{"compound": "HfSi3C4", "space_group": "P-4m2", "system": "on the lattice of TiSi3C4", "method": "hybrid DFT (HSE06)", "computed minimum direct band gap [eV]": 1.680}
{"compound": "C2N4O4Te3", "space_group": "C2/c", "system": "at 1.5 GPa", "method": "HSE06+D3", "computed minimum direct band gap [eV]": 1.128}
{"compound": "Ag2Au2SnPbO4", "space_group": "C2", "system": "under biaxial strain of +0.5% in the (001) plane", "method": "DFT (LDA)", "computed minimum direct band gap [eV]": 0.931}
{"compound": "low cristobalite (silicon dioxide)", "system": "(001) plane strained biaxially by +1%, remaining dimensions unchanged", "method": "DD-RSH-CAM", "computed minimum direct band gap [eV]": 10.80, "experiment": "unstrained SiO2 (P42/mnm): optical gap = 8.75 eV (single crystal, 290 K, optical absorption threshold)"}
{"compound": "rock-salt silver(I) chloride", "space_group": "Fm-3m", "method": "mTASK", "computed minimum direct band gap [eV]": 4.798, "experiment": "smallest direct gap = 5.15 eV (single crystal, direct transition at zone centre)"}
{"compound": "Cs3NbO4", "space_group": "Imm2", "system": "+1.5% biaxial strain in the (001) plane", "method": "DFT-PBEsol", "computed minimum direct band gap [eV]": 3.480}
{"compound": "SnB2TiO6", "space_group": "R-3", "method": "hybrid DFT (HSE06)", "computed minimum direct band gap [eV]": 3.239}
{"compound": "InAl2N3", "space_group": "P3m1", "method": "DD-RSH-CAM", "computed minimum direct band gap [eV]": 2.667}
{"compound": "antifluorite magnesium germanide", "space_group": "Fm-3m", "system": "under biaxial strain of +2% in the (111) plane", "method": "MN12-SX", "computed minimum direct band gap [eV]": 0.861, "experiment": "unstrained Mg2Ge (Fm-3m): smallest direct gap = 1.64 eV"}
{"compound": "Ac4N2S3", "space_group": "C2/m", "method": "hybrid DFT (HSE06)", "computed minimum direct band gap [eV]": 2.345, "hole eff. mass (directional harmonic avg.) [m_0]": 1.062}
{"compound": "half-Heusler TiRhSb", "system": "(110) slab, 10.7 Å thick", "method": "DFT-PBEsol", "remark": "doubtful: the gap is so narrow that the bands may be crossed or inverted", "computed minimum direct band gap [eV]": 0.109}
{"compound": "TiNH", "space_group": "F-43m", "system": "lattice parameters set to ZrNH values", "method": "hybrid DFT (HSE06)", "computed minimum direct band gap [eV]": 1.391}
{"compound": "SrCu2Se2", "space_group": "C2/c", "method": "DD-r2SCANH", "computed minimum direct band gap [eV]": 2.029}
{"compound": "beryllium peroxide", "space_group": "Pa-3", "system": "under biaxial strain of -1% in the (001) plane", "method": "rMS-RPBEl", "computed minimum direct band gap [eV]": 4.724}
{"compound": "arsenic(III) chloride", "space_group": "R-3", "system": "under an applied pressure of 2 GPa", "method": "rev-vdW-DF2", "computed minimum direct band gap [eV]": 3.146}
{"compound": "Na5CuO2Te", "space_group": "P4/mmm", "method": "DD-r2SCANH", "computed minimum direct band gap [eV]": 3.821}